Calculated properties

LaRu2In2C in P4/mmm by PBEsol+DMFT → largest lasting moment of a d shell in the paramagnet 0.093 μB, largest instantaneous moment of a d shell 1.500 μB, mass enhancement of the quasiparticles 1.076
orthorhombic MgCoIn2 in Imm2 by DFT-r2SCAN → magnetic moment 0.00 μB/atom
trigonal CdThTeO6 in P-31c by DFT-r2SCAN → electron density of states mass 0.56 m_e, effective density of conduction states at 300 K 1e+19 per cm³, distance to the next conduction band 0.53 eV, hole mass 3.0 m_e, hole density of states mass 8.3 m_e, effective density of valence states at 300 K 6e+20 per cm³
Ta2SeS3 in P-6m2 by r2SCAN+rVV10 → mean Bader basin volume (Ta) 12.9 Å³, mean Bader basin volume (Se) 25.4 Å³, mean Bader basin volume (S) 23.6 Å³
NiUO4 in Imma by r2SCAN+U → mean Bader basin volume (Ni) 9.3 Å³, mean Bader basin volume (U) 14.0 Å³, mean Bader basin volume (O) 12.4 Å³
orthorhombic Y4AsP2 in Cmcm by DFT-r2SCAN → band centre from the Fermi level (filled shells, P 3p) -3.24 eV
orthorhombic SnBrCl in Pnma by r2SCAN and r2SCAN+rVV10 → electronic permittivity 5.16, ionic permittivity 34.9, refractive index 2.27, birefringence 0.244, reflectance below the gap 0.151, electronic polarisability 11.8 Å³ per formula unit
Be2Si3CN4 in P-4m2 by DFT-HSE06 → formation energy -1.07 eV/atom
Au2O(SeO3)2 in Pba2 by r2SCAN+rVV10 → hole density of states mass 23 m_e, effective density of valence states at 300 K 2.8e+21 per cm³, distance to the next valence band 0.00 eV
BaTiGeO5 in C2/c, electrons by HSE06+SOC → Seebeck coefficient at 600 K (doping 1e+18 per cm³) -692 μV/K, Seebeck coefficient at 600 K (doping 1e+19 per cm³) -494 μV/K, Seebeck coefficient at 600 K (doping 1e+20 per cm³) -302 μV/K, Seebeck coefficient at 600 K (doping 1e+21 per cm³) -132 μV/K
monoclinic C4OS5 in Pc, at a pressure of 2 GPa by HSE06+D3 → volume 16.6 Å³/atom [experiment: C4OS5 (Pc) at ambient pressure: volume 18.66 Å³/atom (294 K, diffraction)]
hexagonal BaCuZn in P-6m2 by DFT-r2SCAN (remark: metallic, and in good metals electrons carry most of the heat) → electronic thermal conductivity by Wiedemann Franz at 300 K 29 W/(m K), bulk over shear modulus 4.41, longitudinal sound speed 2.90 km/s, transverse sound speed 1.21 km/s, mean sound speed 1.37 km/s, Debye temperature 137 K, minimum lattice thermal conductivity 0.33 W/(m K)